Simulation summary

According to DFT (r2SCAN), Cs2AgPbCl5 (Ima2, No. 46) has a calculated band gap of 3.13 eV. According to r2SCAN+rVV10, HgZnS2 (R3m, No. 160) (constrained to the CdZnS2 lattice) has a calculated band gap of 0.83 eV. According to DFT (r2SCAN), Cs3K2ThP3 (C2/m, No. 12) has a calculated band gap of 1.51 eV. At the hybrid DFT (HSE06) level, BaPb2As2 (P-3m1) shows a calculated band gap of 0.22 eV. At the DFT-PBE level, YCoC2H (Amm2, No. 38) shows a calculated band gap of 0.00 eV. According to hybrid DFT (HSE06), CuAlGeS4 (I-4) has a calculated band gap of 2.97 eV. According to DFT (r2SCAN), YNiTl (P-62m) has a calculated band gap of 0.00 eV. When bulk ZrO2 (P21/c) is measured, the band gap is 5.5 eV. At the DFT (LDA) level, a monoclinic zirconia(001) slab (slab thickness = 10.4 Å) shows a calculated band gap of 3.40 eV.